Within DFT (r2SCAN), bcc Fe in Im-3m is found to have a phonon entropy at 50 K of 1.2 J/(mol K), a phonon entropy at 100 K of 6.5 J/(mol K), a phonon entropy at 200 K of 18.1 J/(mol K), a phonon entropy at 298 K of 26.8 J/(mol K), a phonon entropy at 600 K of 43.4 J/(mol K) and a phonon entropy at 1000 K of 55.9 J/(mol K). Experimentally, Fe (Im-3m) has a standard entropy of 6.52 cal/(mol K) (α, 298 K).

Within DFT (r2SCAN), BaCrS2 in P4/nmm is found to have an energy above the hull (EAH) of 14 meV/atom, an energy of cohesion of 4.52 eV per atom, a D(EF) of 0.09 per eV per atom, a bare Sommerfeld coefficient of 0.84 mJ/(mol K²) and a mass density of 4.32 g cm⁻³.

Sc2Cu7 in R-3m was studied in DFT (r2SCAN), where its energy above the hull (EAH) equals 45 meV/atom, its energy of cohesion equals 4.10 eV per atom, its D(EF) equals 0.68 per eV per atom, its bare Sommerfeld coefficient equals 14.40 mJ/(mol K²) and its mass density equals 7.05 g cm⁻³.

hollandite-type KV4O8 was studied in DFT (r2SCAN), where its energy above the hull (EAH) equals 12 meV/atom, its energy of cohesion equals 5.87 eV per atom, its D(EF) equals 0.36 per eV per atom, its bare Sommerfeld coefficient equals 11.0 mJ/(mol K²) and its mass density equals 4.28 g cm⁻³.

Sr6Y3Cu8FeO22 in P2/m was studied in r2SCAN+U, where its energy above the hull (EAH) equals 21 meV/atom, its D(EF) equals 0.07 per eV per atom, its bare Sommerfeld coefficient equals 6.4 mJ/(mol K²) and its mass density equals 5.82 g cm⁻³.

CuSn in Cmcm was studied in DFT (r2SCAN), where its energy above the hull (EAH) equals 97 meV/atom, its energy of cohesion equals 3.48 eV per atom, its D(EF) equals 0.31 per eV per atom, its bare Sommerfeld coefficient equals 1.46 mJ/(mol K²), its mass density equals 8.31 g cm⁻³ and its formation energy E_f calculated with spin–orbit coupling (SOC) equals 0.100 eV per atom.

ReB2-type RuB2 in P63/mmc was studied in PBEsol+DMFT, where its electronic specific heat coefficient Cel/T equals 2.457 mJ/(mol K²). In experiments on RuB2 (Pmmn), the Sommerfeld coefficient is 1.65 mJ/(mol K²) (from 0.085 to 3 K, from the heat capacity, on a polycrystal).

Within PET-OMAD-S (machine-learned potential), hcp Ag is found to have a 298.15 K entropy of 41.67 J/(mol K). Experiment gives Ag (Fm-3m) a standard entropy of 42.6 J/(mol K) (298.15 K, evaluated compilation).

Within DFT (r2SCAN), Fe2Pd3Pt in Cmcm is found to have an energy above the hull (EAH) of 16 meV/atom, an energy of cohesion of 4.75 eV per atom, a D(EF) of 0.49 per eV per atom, a bare Sommerfeld coefficient of 6.90 mJ/(mol K²), a mass density of 12.14 g cm⁻³ and a formation energy E_f calculated with spin–orbit coupling (SOC) of -0.196 eV per atom.

C15 YCo2 ((111)-plane biaxial strain: -1.6%) was studied in PBEsol+DMFT, where its electronic specific heat coefficient Cel/T equals 11.802 mJ/(mol K²). Measurements on unstrained YCo2 (Fd-3m) find a Sommerfeld coefficient of 36.3 mJ/(mol K²).

delafossite CuFeO2 in R-3m was studied in harmonic phonons in HSE06 (as a correction to r2SCAN's, with PBEsol+U's Born charges), where its HSE06 vibrational entropy S_vib at 298 K equals 86.4 J/(mol K), its HSE06 harmonic constant-volume heat capacity CV at 298 K equals 78.8 J/(mol K), its HSE06 ratio of the top to the bottom of the first phonon gap (1 if gapless) equals 1.09, its HSE06 most negative phonon frequency (0 if no imaginary modes) equals 0 cm-1, its HSE06 mean phonon frequency ⟨ω⟩ equals 328 cm-1 and its E_ZPE from HSE06 phonons equals 61.0 meV/atom. In experiments on it, the standard entropy is 88.9 J/(mol K) (298 K) and the heat capacity is 80 J/(mol K) (298 K).

Within DFT (r2SCAN), Ti2PdGe2 in P4/mbm is found to have an energy above the hull (EAH) of 78 meV/atom, an energy of cohesion of 4.87 eV per atom, a D(EF) of 0.64 per eV per atom, a bare Sommerfeld coefficient of 7.55 mJ/(mol K²) and a mass density of 7.34 g cm⁻³.